Simulation summary

1. SrCaCu2F8 in I-4: HSE06 hybrid DFT calculated direct gap Eg^dir 5.22 eV
2. CoGeOSe in Pca21: HSE06 hybrid DFT calculated direct gap Eg^dir 2.02 eV
3. Ag3SbTe3 in R3c: r2SCAN+rVV10 calculated direct gap Eg^dir 1.04 eV, calculated Eg (with SOC) 0.57 eV
4. BGGS in P1: r2SCAN meta-GGA calculated direct gap Eg^dir 3.27 eV; vs measured: BaGa2GeS6 (alloy, R3): band gap = 3.23 eV
5. Sr2PrSbO6 in P21/c: HSE06 hybrid DFT (remark: 4f levels left out) calculated direct gap Eg^dir 5.66 eV, calculated Eg (with SOC) 5.46 eV, calculated spin-orbit-corrected direct band-gap energy 5.66 eV
6. α-Rb2Te in Pnma: HSE06 hybrid DFT calculated direct gap Eg^dir 2.60 eV, calculated Eg (with SOC) 2.42 eV, calculated spin-orbit-corrected direct band-gap energy 2.42 eV; vs measured: Rb2Te (phase not stated): band gap = 3.3 eV
7. C10H12N2O in P-1: HSE06 hybrid DFT calculated direct gap Eg^dir 3.78 eV, calculated Eg (with SOC) 3.64 eV
8. TlV5S8 in Cm: HSE06 hybrid DFT calculated direct gap Eg^dir 1.47 eV, calculated Eg (with SOC) 1.39 eV
9. YbTcSi2O7 in C2: HSE06 hybrid DFT calculated direct gap Eg^dir 1.06 eV
10. LiBrO4·3H2O in P63mc: HSE06 hybrid DFT calculated direct gap Eg^dir 5.63 eV, calculated Eg (with SOC) 5.60 eV
11. CeFe2Br8 in C2/m: HSE06 hybrid DFT calculated direct gap Eg^dir 0.54 eV
12. yttrium orthoniobate in C2/m: HSE06 hybrid DFT calculated direct gap Eg^dir 5.44 eV, calculated Eg (with SOC) 4.87 eV; vs measured: YNbO4 (C2/c): band gap = 4.1 eV; YNbO4 (monoclinic fergusonite, C2/c): band gap = 4.56 eV (powder, 300 K, diffuse reflectance)
13. Ca2GaGeN in P21/m: HSE06 hybrid DFT calculated direct gap Eg^dir 1.30 eV, calculated Eg (with SOC) 0.41 eV
14. Ag16InB15O32 in P1: r2SCANh calculated direct gap Eg^dir 2.27 eV, calculated Eg (with SOC) 2.21 eV, density 4.71 g/cc, energy above the lowest-energy combination of other phases 92 meV per atom
15. Ba2LaAuO6 in Fm-3m: HSE06 hybrid DFT calculated direct gap Eg^dir 3.54 eV, calculated Eg (with SOC) 3.46 eV, calculated spin-orbit-corrected direct band-gap energy 3.48 eV
16. Mg2ZnSb2 in P3m1: HSE06 hybrid DFT calculated direct gap Eg^dir 1.27 eV, calculated Eg (with SOC) 0.00 eV
17. Cs2PdSe2 in Immm: HSE06 hybrid DFT calculated direct gap Eg^dir 2.39 eV, calculated Eg (with SOC) 1.89 eV
18. Na2BaBi3ReO13 in P-3: HSE06 hybrid DFT calculated direct gap Eg^dir 2.71 eV, calculated Eg (with SOC) 2.69 eV
19. Na3Li2NpO6 in C2/m: HSE06 hybrid DFT calculated direct gap Eg^dir 3.17 eV, calculated Eg (with SOC) 2.87 eV, calculated spin-orbit-corrected direct band-gap energy 2.88 eV
20. NdZnPO in R-3m: HSE06 hybrid DFT (remark: 4f levels left out) calculated direct gap Eg^dir 2.06 eV
21. tellurium disulfide in R-3m: HSE06+D3 calculated direct gap Eg^dir 0.79 eV, density 4.52 g/cc, energy above the lowest-energy combination of other phases 140 meV per atom
22. portlandite (hydrated lime): HSE06 hybrid DFT calculated direct gap Eg^dir 6.03 eV
23. Ba2(O2)F2 in C2/m: HSE06 hybrid DFT calculated direct gap Eg^dir 5.03 eV, calculated Eg (with SOC) 5.03 eV
24. Ge3Si in P-4m2: GW (G₀W₀@r2SCAN) calculated direct gap Eg^dir 1.28 eV, Z_VBM 0.78, QP renormalization factor Z_CBM 0.79, calculated Eg (with SOC) 0.96 eV, calculated spin-orbit-corrected direct band-gap energy 1.20 eV